First-principles data

## BaMnP2O7 (space group P2_1/c, #14)
r²SCAN+U results
per-atom electron population of the occupied Ba(5p) states: 5.9
DOS-weighted average of E − E_VBM over occupied Ba 5p states: -11.04 eV
per-atom electron population of the occupied Mn(3d) states: 5.2
DOS-weighted average of E − E_VBM over occupied Mn 3d states: -2.16 eV
per-atom electron population of the occupied P(3p) states: 1.1
DOS-weighted average of E − E_VBM over occupied P 3p states: -6.17 eV

## Mg3NbPt12 (space group P4/mmm, #123)
r2SCAN results
Nb-site V_zz: -0.76 ×10²¹ V/m²
quadrupole asymmetry parameter for niobium: 0.00
size of the Nb NMR quadrupolar coupling C_Q: 5.89 MHz
highest-frequency Nb NQR line: 0.981 MHz

## Sr3CaGe2O8 (space group Amm2, #38)
vdW-DF3-opt2 results
remark: doubtful: it includes the strain energy of another functional's geometry
formation energy referenced to the I4/mmm phases of Ca2GeO4 and Sr2GeO4: 8.265 meV atom⁻¹

## LaCo2Al9 (space group P6/mmm, #191)
r2SCAN results
stiffness matrix element C11: 168 GPa
stiffness matrix element C12: 80.6 GPa
stiffness matrix element C13: 54.4 GPa
stiffness matrix element C33: 186 GPa
stiffness matrix element C44: 76.9 GPa

## Tutton salt Tl2Mn(SeO4)2·6H2O
r²SCAN+U results
n-type DOS effective mass: 1.2 m_e
N_C (300 K): 3.4e+19 per cm³
separation between the lowest conduction band and the next one of the same spin: 0.00 eV
ΔE from CBM to opposite-spin CBM: 0.00 eV
hole density-of-states effective mass: 12 m_e
N_v at 300 K: 1e+21 per cm³

## RbScO2 (space group R-3m), (10-14) surface, ending in O over RbSc, from the bulk band edges
r2SCAN results
surface ionisation energy: 3.83 eV

## BiGeTe3 (space group C2/m), electrons
HSE06 with spin–orbit coupling results
600 K Seebeck coefficient when doped to 1e+18 carriers per cubic centimeter: -33 μV/K
600 K Seebeck coefficient when doped to 1e+19 carriers per cubic centimeter: -41 μV/K
600 K Seebeck coefficient when doped to 1e+20 carriers per cubic centimeter: -96 μV/K
600 K Seebeck coefficient when doped to 1e+21 carriers per cubic centimeter: -35 μV/K

## NiPdF5 (space group P-1, #2)
r²SCAN+U results
stiffness matrix element C24: 10.1 GPa
stiffness matrix element C25: 0.1 GPa
stiffness matrix element C26: 14.7 GPa
stiffness matrix element C34: 3.1 GPa
stiffness matrix element C35: -5.3 GPa
stiffness matrix element C36: 14.8 GPa

## Ca2AgAu2(011) slab (space group Immm, #71)
r2SCAN results
work function Φ: 2.91 eV

## NdPS (space group Pnma, #62)
r2SCAN results
bulk modulus K: 80 GPa

## MnCo2 (space group Fd-3m, #227)
SevenNet-0 (machine-learned potential) results
frequency of the lowest Γ-point optical mode (negative values denote imaginary frequencies): 28.93 cm⁻¹

## SnBF4 (space group P2_1/c, #14)
r2SCAN results
remark: elastically unstable
stiffness matrix element C11: 47.4 GPa
stiffness matrix element C12: 13.9 GPa
stiffness matrix element C13: 27.8 GPa
stiffness matrix element C22: 40.5 GPa
stiffness matrix element C23: 24.9 GPa
stiffness matrix element C33: 45.9 GPa

## Ni2AgCu5 (space group C2/m, #12), uniaxial strain ε = +1% along [001]
PBEsol results
average volume per atom: 11.8 Å^3/atom

## Tl4Cu5Sc9S18 (space group P31m)
r²SCAN+rVV10 results
calculated bandgap energy: 1.23 eV

## TiVWIr (space group F-43m, #216)
r2SCAN results
average volume per atom: 14.5 Å^3/atom

## W (space group Im-3m)
PET-MAD-S 1.6 (machine-learned potential) results
average volume per atom: 15.9 Å^3/atom
lab value: volume 15.85 Å³/atom (diffraction)